r2SCAN+rVV10 run on C14H10BrN3 (space group Cc) finished: number of electrons in occupied 4p states per Br atom = 5.0, bromine 4p band centre (filled states only, valence band top at zero) = -3.27 eV
r2SCAN run on GaNi₃Mn₂ (space group C2/m) finished: E_form = -0.3 eV atom⁻¹
r2SCAN run on IrCoS₄ (space group P2₁/c) finished: plasma energy = 1.55 eV, square root of the mean-square Fermi velocity = 3.68 ×10⁵ m/s, product of electrical resistivity ρ and carrier mean free path λ = 80.3 ×10⁻¹⁶ Ω m², plasma frequency along the direction where it is lowest = 1.24 eV, largest intraband plasma frequency = 1.91 eV, ρ0λ along the best axis = 55.1 ×10⁻¹⁶ Ω m²
LDA run on AlZnHgSc (space group F-43m) finished: min. optical phonon freq. at Γ (imag. as negative) = 110.1 cm-1
HSE06+D3 run on C₁₄H₂₄Ge₂ (space group C2/m) finished: calculated band gap Eg = 5.7 eV
PET-MAD-S 1.6 (machine-learned potential) run on Au₂Pt₇ (space group P-31m) finished: shear modulus (VRH average) = 35.45 GPa, Young's modulus E in the Hill approximation = 100.4 GPa, elastic stiffness c11 = 264.5 GPa, elastic stiffness c12 = 180.0 GPa, elastic stiffness c13 = 166.1 GPa, elastic stiffness c33 = 244.2 GPa
r2SCAN with HSE06 band edges run on ZnPtF6 (space group R-3), In on Zn's site (remark: further charges may be stable) finished: number of unpaired electrons in the +1 charge state = 0.00, number of unpaired electrons in the 0 charge state = 1
r2SCAN run on La4Ag3Zn (space group Pmm2) finished: log-log slope of magnetic moment versus volume = 0.34, modulus of hydrostatic compression = 47.8 GPa
r2SCAN+rVV10 run on TcI₂Cl₂ (space group Immm) finished: hull distance = 11 meV per atom, cohesive energy (E_coh) = 3.05 eV atom⁻¹, mass density = 5.01 g/cm³, formation energy with SOC = -0.614 eV atom⁻¹
r2SCAN run on Na₂Mg(SO₄)₂·4H₂O (space group P2₁/c) finished: single-crystal elastic constant C44 = 23.4 GPa, single-crystal elastic constant C55 = 21.7 GPa, single-crystal elastic constant C66 = 30.7 GPa, single-crystal elastic constant C15 = -1.4 GPa, single-crystal elastic constant C25 = -2.2 GPa, single-crystal elastic constant C35 = 2.6 GPa
r2SCAN with HSE06 band edges run on ferroelectric orthorhombic ZrO₂, Fe interstitial (Feᵢ) (remark: further charges may be stable) finished: number of unpaired electrons in the +4 charge state = 2, number of unpaired electrons in the +3 charge state = 1, number of unpaired electrons in the +1 charge state = 3, number of unpaired electrons in the -1 charge state = 1
r2SCAN+rVV10 run on C₁₁H₉Cl₂N₃O (space group P-1) finished: electron DOS effective mass = 7.6 mₑ, conduction-band effective DOS at 300 K = 5.3e+20 cm^-3, E_CB2 − E_CB1 = 0.47 eV, hole mass = 8.1 mₑ, DOS effective mass m*_DOS (holes) = 12 mₑ, effective valence band density of states (300 K) = 1.1e+21 cm^-3
r2SCAN+rVV10 run on CdMgGe₂As₄ (space group I-4) finished: cv at 298 K = 0.319 J/(g K)
r2SCAN+U run on U₂CsO₆ (space group P-1) finished: volume magnetization μ0M = 0.017 T, spin polarisation at the Fermi level = -100 %
HSE06 run on half-Heusler SnIrTa finished: calculated Eg (direct) = 2.34 eV, calculated SOC-corrected band gap = 1.54 eV, mass density = 13.86 g/cm³, formation energy with respect to competing phases = -194 meV per atom; vs lab value: smallest direct gap 2.4 eV (powder, diffuse reflectance), optical gap 2.4 eV (diffuse reflectance)
r2SCAN+rVV10 run on amorphous C63B20N17 at 2.877 g/cm³ (remark: a learned potential made the glass; this method failed its lab check; its conductivities tend to be low) finished: Allen–Feldman thermal conductivity κAF at T = 600 K = 3.01 W/(m K)
LDA run on SiSSe (space group C2/m), pressure: 4 GPa (remark: doubtful: it relaxed to a cell whose proportions differ from the given one's by over 8%) finished: average volume per atom = 21 Å³/atom
HSE06 run on Mn₂TeSe (space group P-6m2) finished: average altermagnetic spin splitting (HSE06) = 0.237 eV
r2SCAN run on Sr6Ga5N (space group R-3c), (0001) surface, ending in half a plane of Ga over 3 Sr finished: direction-averaged surface stress (tensile positive) = -0.2 N/m
HSE06 run on ZrAs8O18 (space group C2/c) finished: calculated Eg (direct) = 5.02 eV, calculated SOC-corrected band gap = 4.92 eV
r2SCAN+rVV10 with HSE06 band edges run on SnCdSbP (space group Cc), Sb vacancy defect (VSb) (remark: further charges may be stable) finished: E(0/-) - E_VBM = 0.17 eV, E_CBM - E(0/-) = 0.41 eV
r2SCAN run on Al₂NiTb (space group Cmcm) finished: L* value = 78, CIELAB a* = -2, yellowness (b*) = 3, C* (CIELAB color) = 4
r2SCAN run on Rb3B6O10Cl (space group R3m) finished: electric field gradient (EFG) Vzz at rubidium nuclei = 4.15 ×10²¹ V/m², EFG asymmetry (Rb) = 0.06, absolute value of the nuclear quadrupole coupling constant of rubidium = 13.4 MHz, highest ν_NQR(Rb) = 6.71 MHz, electric field gradient (EFG) Vzz at chlorine nuclei = -0.76 ×10²¹ V/m², EFG asymmetry (Cl) = 0.00
r2SCAN+U run on Ga2Cr4O9 (space group P-3c1) finished: B/G = 1.99, longitudinal wave velocity = 8.38 km s⁻¹, transverse sound velocity = 4.60 km s⁻¹, Debye-averaged speed of sound = 5.13 km s⁻¹, Debye characteristic temperature = 715 K, κ_min = 2.1 W/(m K)